Simulation summary

B1 tantalum carbide (+1.6% biaxial strain in the (001) plane) was studied in MACE-MPA-0 (machine-learned potential), where its E_strain equals 14.01 meV atom⁻¹ and its mean in-plane normal stress in the tension-positive convention equals 12.12 GPa.
zinc fluoride (space group P4_2/nmc, tetragonal) was studied in rev-vdW-DF2, where its atomic volume equals 12 Å³ per atom. As measured, ZnF2 (P42/mnm) has a volume of 11.55 Å³/atom (diffraction).
Mn4SbI5 (space group P-1) was studied in r2SCAN+U, where its ΔEf equals -0.6 eV per atom.
LiCa2N (lithium calcium nitride) (space group P-3m1, trigonal) was studied in DFT-r2SCAN, where its ΔEf equals -0.6 eV per atom.
Within DFT-PBEsol, C15 LuAl2 is found to have an atomic volume of 19 Å³ per atom.
Within DFT-PBE, zinc-blende boron phosphide is found to have a computed lowest direct band-gap energy E_dir of 3.426 eV. Experiment gives BP (F-43m) a smallest direct gap of 4.25 eV (film, photo- and electroreflectance).
CaScSiH (space group P-6m2, hexagonal) was studied in DFT-PBEsol, where its theoretical density equals 2.557 g/cm^3, its average nearest-neighbor distance ⟨dNN⟩ equals 2.356 angstrom, its a-axis lattice constant equals 4.500 angstrom, its lattice parameter c equals 4.226 angstrom and its mean radius of the first coordination shell around the scandium site equals 2.113 angstrom.
Ruddlesden-Popper strontium orthotitanate (space group I4/mmm, tetragonal) (-1.5% uniaxial strain along [001]) was studied in PET-MAD-S 1.6 (machine-learned potential), where its atomic volume equals 14 Å³ per atom. Experiment gives unstrained Sr2TiO4 (I4/mmm) a volume of 13.58 Å³/atom (diffraction).
ε-dititanium nitride (space group P4_2/mnm, tetragonal) (+3.6% biaxial strain in the (001) plane) was studied in DFT-PBE, where its computed band gap Eg equals 0.0 eV.
Mg6In3AlB8 (space group P-6m2) was studied in a learned potential, on a structure that the potential relaxed and DFT didn't, where its MLIP-relaxed volume (no DFT relaxation) equals 13.39 Å³ per atom, its MLIP formation energy (MLIP-relaxed structure, no DFT relaxation) equals -0.117 eV per atom and its MLP-predicted formation energy with respect to competing phases for a structure relaxed by the MLP only, without DFT equals 37 meV atom⁻¹.
Tl(BF4)F2 (space group P21) was studied in DFT-HSE06, where its computed band gap Eg equals 3.8 eV.
Within DFT-r2SCAN, Li8B18O (space group C2/m, monoclinic) is found to have a ΔEf of -0.5 eV per atom.
Within DFT-PBEsol, SrSmO(BO3) (space group R32, rhombohedral) is found to have an atomic volume of 14 Å³ per atom.
Within DFT-HSE06, lithium gallium nitride (space group Ia-3, cubic) is found to have a ΔEf of -0.6 eV per atom.
ordered In0.5Al0.5P (space group P-4m2, tetragonal) (on the lattice of GaAlP2) was studied in HSE06@PBE, where its computed band gap Eg equals 2.0 eV. Measurements on In0.5Al0.5P (zincblende random alloy, F-43m) find a smallest direct gap of 2.6 eV (film, low-temperature optical absorption).
Within DFT-r2SCAN, ScRuB2 (space group Pnma) (wavelength: 633, thickness: 10) is found to have a colour coordinate b* of 5, a C* value in CIELAB colour space of 5, an integrated solar absorptance A_sol of an optically flat surface of 48 %, a visible light transmittance of a film 10 nm thick of 23 %, a width of the energy window where the principal components of Re ε differ in sign of 0.00 eV and a reflectance difference between polarizations at 633 nm of 13 points.
AgRuO3 (silver ruthenium oxide) (space group R-3, rhombohedral) was studied in DFT-r2SCAN, where its theoretical density equals 6.72 g/cm^3, its formation energy with respect to competing phases equals -23 meV atom⁻¹ and its energy of cohesion equals 4.34 eV per atom.
Within DFT-PBEsol, Ni5Sb (space group C2/m) is found to have a theoretical density of 9.81 g/cm^3 and a total DOS at the Fermi energy of 1.10 per eV per atom.
β-cobalt aluminide (at 3 GPa) was studied in DFT (LDA), where its DOS near EF (about ±0.2 eV) equals 0.377 states/eV per atom and its mean Fermi velocity ⟨vF⟩ equals 3.125 10⁵ m/s.
Within DFT-r2SCAN, ZnPtF6 (zinc platinum fluoride) (space group R-3, rhombohedral) is found to have a computed band gap Eg of 2.7 eV.
Ga2AlP2As (space group P3m1) was studied in B3LYP, where its computed band gap Eg equals 2.4 eV.
Within r2SCAN+rVV10, Na2TlBS3 (space group Cm) is found to have a computed band gap Eg of 2.5 eV.
In2Al2AsSb3 (space group R3m, rhombohedral) was studied in DFT-PBEsol (remark: doubtful: it includes the strain energy of another functional's geometry), where its ΔEf equals -0.1 eV per atom.
Within r2SCAN+rVV10, Pd2ZrTe4 (palladium zirconium telluride) (space group P-3m1, trigonal) is found to have a theoretical density of 8.19 g/cm^3, a formation energy with respect to competing phases of 113 meV atom⁻¹, an energy of cohesion of 4.11 eV per atom and a total DOS at the Fermi energy of 0.49 per eV per atom.